Calculated properties

Compound	Symmetry	Functional	Result	lab value
triclinic AuTeCl7	P-1, No. 2	DFT-HSE06	calculated lowest direct bandgap 2.86 eV; calculated E_g^SOC 2.65 eV; calculated smallest direct gap including spin–orbit coupling (SOC) 2.89 eV	-
tetragonal Rb4NpO5	I4, No. 79	DFT-HSE06	calculated lowest direct bandgap 3.82 eV	-
tetragonal Cu2FeSiSe4	I-42m, No. 121	GW (G0W0 from r2SCAN)	calculated lowest direct bandgap 1.50 eV; calculated E_g^SOC 1.29 eV; quasiparticle weight at the valence band maximum 0.61; quasiparticle renormalization factor Z at the CBM 0.59	-
stibioclaudetite (SbAsO3)	P21/c	DFT-HSE06	calculated lowest direct bandgap 4.65 eV	-
monoclinic Li3FeH7	Cm, No. 8	DFT-HSE06	calculated lowest direct bandgap 4.44 eV; calculated E_g^SOC 4.39 eV	-
Mg3P2	P42/nmc	DFT-HSE06	calculated lowest direct bandgap 2.11 eV; calculated E_g^SOC 2.09 eV	Mg3P2 (Ia-3): band gap = 1.6 eV (approximate value)
orthorhombic inverse perovskite Sr3SiO	-	GW (G0W0 from r2SCAN)	calculated lowest direct bandgap 0.94 eV; quasiparticle weight at the valence band maximum 0.73; quasiparticle renormalization factor Z at the CBM 0.75; calculated E_g^SOC 0.94 eV; calculated smallest direct gap including spin–orbit coupling (SOC) 0.94 eV	band gap = 0.84 eV (powder, diffuse reflectance), optical gap = 0.84 eV (from a Tauc plot for a direct gap, at room temperature, by diffuse reflectance, on a pressed powder)
rhombohedral TlBiS2	R-3m, No. 166	optB86b-vdW	calculated lowest direct bandgap 0.36 eV	band gap = 0.4 eV
C13H10Cl2O3S	P-1	DFT-HSE06	calculated lowest direct bandgap 4.68 eV; calculated E_g^SOC 4.68 eV	-
Ba2OF2	P42/mcm	DFT-HSE06	calculated lowest direct bandgap 3.68 eV; calculated E_g^SOC 3.61 eV	-
BaMoO3	C2221	DFT-HSE06	calculated lowest direct bandgap 1.37 eV	-
rhombohedral Tl2SrMgCl6	R-3, No. 148	DFT-HSE06	calculated lowest direct bandgap 5.27 eV; calculated E_g^SOC 4.96 eV; calculated smallest direct gap including spin–orbit coupling (SOC) 4.96 eV	-
MnInCrS4	Imma	DFT-r2SCAN	calculated lowest direct bandgap 1.44 eV	-
Na5V2N5	C2/m	DFT-HSE06	calculated lowest direct bandgap 2.89 eV; calculated E_g^SOC 2.54 eV	-
monoclinic BaMgCrF7	P21/c, No. 14	DFT-HSE06	calculated lowest direct bandgap 5.88 eV	-
C14H34N12O12S4	P-1	DFT-HSE06	calculated lowest direct bandgap 5.13 eV; calculated E_g^SOC 5.13 eV	-
tetragonal MgC2	P42/mnm, No. 136	DFT-HSE06	calculated lowest direct bandgap 3.94 eV	-
orthorhombic AgSH	Aem2, No. 39	DFT-HSE06	calculated lowest direct bandgap 2.78 eV; calculated E_g^SOC 2.37 eV	-
Li4MnSi2O7	Cc	r2SCAN+U	calculated lowest direct bandgap 4.12 eV	-
monoclinic Rb2CdThS4	P2/m, No. 10	r2SCAN+rVV10	calculated lowest direct bandgap 2.61 eV; calculated E_g^SOC 2.37 eV	-
monoclinic KNbAs2O8	P21/c, No. 14	DFT-HSE06	calculated lowest direct bandgap 5.31 eV	-
monoclinic K2MoO2S2	C2/c, No. 15	DFT-HSE06	calculated lowest direct bandgap 3.06 eV; calculated E_g^SOC 2.79 eV	-
monoclinic Li3PoO3(OH)	P21/m, No. 11	DFT-HSE06	calculated lowest direct bandgap 5.13 eV; calculated E_g^SOC 4.44 eV; calculated smallest direct gap including spin–orbit coupling (SOC) 4.65 eV	-
monoclinic RbAgFeBr5	C2/c, No. 15	r2SCAN+U+rVV10	calculated lowest direct bandgap 0.95 eV	-